Formula & Symmetry & System & Functional & Remark & Result & measured \\
\hline
MgZn3Se4 & I-42m & - & PBEsol, with HSE06's band energies & - & weighted electron mobility μ(m*_DOS/m_e)^(3/2) 37 cm²/Vs; electron mobility along the c axis of a tetragonal, trigonal or hexagonal crystal 580 cm²/Vs & - \\
C4H12Cl2PdS2 & P21/c & - & r2SCAN+rVV10 & - & energy above hull (E_hull) 23 meV/atom; energy of cohesion 3.73 eV atom⁻¹; calculated density 2.14 g/cc & - \\
monoclinic Nb6C5 & - & - & PBEsol & - & electronic density of states near the Fermi level (within about 0.4 eV) 0.349 states/eV per atom & - \\
TiPt7 & #139 & (001) in-plane biaxial strain of +1%, no out-of-plane cell relaxation & r²SCAN & - & ⟨d_NN⟩ 2.757 Å; min. Ti–1NN distance 2.742 Å; longest Ti–X distance (X = first-shell neighbor) 2.809 Å & - \\
Sr2Pt2In & #71 & - & r²SCAN & metallic, and in good metals electrons carry most of the heat & electronic part of the thermal conductivity at 300 K derived from the electrical resistivity via the W–F law 26 W m⁻¹ K⁻¹; K/μ 2.44; longitudinal sound velocity 3.50 km/s; shear-wave speed c_s 1.80 km/s; mean sound velocity v_m 2.01 km/s; T_D 205 K; lower limit of lattice thermal conductivity 0.46 W m⁻¹ K⁻¹ & - \\
Rb2NbBr6 & #12 & - & PBEsol & - & average volume per atom 31.6 Å³ per atom & - \\
Na2MnAuBr6 & #1 & - & r2SCAN+U+rVV10 & - & zz component of the Mn electric-field-gradient tensor in its principal axis system -1.43 ×10²¹ V/m²; size of the Mn NMR quadrupolar coupling C_Q 11.4 MHz; position of the highest-frequency peak in the manganese NQR spectrum 3.37 MHz & - \\
pyrochlore Dy2Ti2O7 & - & - & r2SCAN0 & - & high-frequency dielectric constant ε_∞ 4.67; frequency of the lowest Γ-point optical mode 32 cm⁻¹; highest Γ-point phonon frequency including LO–TO splitting 822 cm⁻¹ & electronic permittivity = 5 (parameter of oscillator fit to infrared reflectivity) \\
SbSiTe3 & #148 & temperature: 600, bands: hse06, carriers: electrons, doping: 19 & strained cells' stresses (r2SCAN+rVV10) & - & P-wave modulus (AMSET input) 43 GPa & - \\
zinc-blende CdSe & #216 & - & HSE06 & - & theoretical VBM–CBM gap 1.52 eV & band gap = 1.67 eV (zincblende) \\
Ra2ZnReO6 & #225 & - & r²SCAN & - & g(E_F) 0.39 per eV per atom & - \\
Hf4CO & #14 & - & r²SCAN & - & lightness (L*) 71; a* coordinate in CIELAB color space 3; CIELAB b* 2; C*_ab 3 & - \\
MnNbN & #129 & (001) surface & r²SCAN & - & work function φ 3.48 eV & - \\
AuInO2 & R-3m & - & r2SCAN+SOC & The undoped crystal's own electrons and holes change the coefficient by 10 μV/K or more up to 10¹⁸ per cm³ at 300 K, up to 10²⁰ at 600 K and up to 10²⁰ at 900 K, and the second set's often at heavier doping and lower temperature too. Those values hang on the gap, and on giving electrons and holes the same relaxation time. r2SCAN usually makes a gap too narrow. HSE06 gives these bands a gap of 0.95 eV & S (undoped, 300 K) 36 uV/K; S (undoped, 600 K) 22 uV/K; S (undoped, 900 K) 12 uV/K & - \\
Ba2SrZr2SnO9 & #164 & - & AM05 & doubtful: it includes the strain energy of another functional's geometry & E_f -3.01 eV atom⁻¹ & - \\
BaBe2(BO3)F3 & #173 & - & r²SCAN & - & zz component of the Ba electric-field-gradient tensor in its principal axis system 20.6 ×10²¹ V/m²; EFG asymmetry parameter η at the Ba site 0.16; size of the Ba NMR quadrupolar coupling C_Q 117 MHz; position of the highest-frequency peak in the barium NQR spectrum 58.9 MHz & - \\